TiCoPtAl (space group F-43m, cubic), uniaxial [001] strain of -2.4% / r2SCAN+rVV10 / volume 14 Å³ per atom
La3FeO6 (space group Cmc2_1, orthorhombic), ferromagnetic order / DFT-PBEsol / volume 15 Å³ per atom
InS (space group P63/mmc) / rev-vdW-DF2 / volume 26 Å³ per atom [measured: InS (Pnnm): volume 23.29 Å³/atom (diffraction)]
Cu3ZnAl2 (space group P4/mmm, tetragonal) / DFT-r2SCAN / volume 13 Å³ per atom
SiF4 (silicon tetrafluoride) (space group I-43m, cubic), pressure: 2 GPa / r2SCAN+D3(BJ) (remark: doubtful) / volume 13 Å³ per atom [measured: SiF4 (I-43m) at ambient pressure: volume 15.83 Å³/atom (diffraction)]
SiS2 (silicon disulfide) (space group P6_322, hexagonal) / r2SCAN+D3(BJ) / volume 28 Å³ per atom [measured: SiS2 (I-42d): volume 21.34 Å³/atom (diffraction)]
Ti2CuAg3 (space group P-6m2, hexagonal), ε_biax = +1.5% in the (11-20) plane / DFT-r2SCAN / volume 16 Å³ per atom
Re3OsN (space group P6_3mc, hexagonal) / DFT-PBEsol / volume 12 Å³ per atom
beta-InSe (space group P63/mmc), -0.5% uniaxial strain along [11-20] / PET-OMAD-S+D3(BJ) (machine-learned potential) / volume 27 Å³ per atom
Ti5Ta (space group P-62m, hexagonal) / EAM (force field) / volume 18 Å³ per atom
Hg5ZnS2Te4 (space group P3m1, trigonal) / Stillinger-Weber (force field) / volume 30 Å³ per atom
Hf2FeSi2 (space group C2/m) / DFT-r2SCAN / volume 16 Å³ per atom
Ga5As3Sb2 (space group I-4m2) / DFT-r2SCAN / volume 25 Å³ per atom
Mg3Ag7In2 (space group I4/mmm, tetragonal) / DFT-r2SCAN / volume 18 Å³ per atom
NbSi (space group Cmcm, orthorhombic) / rMS-RPBEl / volume 15 Å³ per atom
CrSbS (space group P2_13, cubic) / DFT-r2SCAN / volume 20 Å³ per atom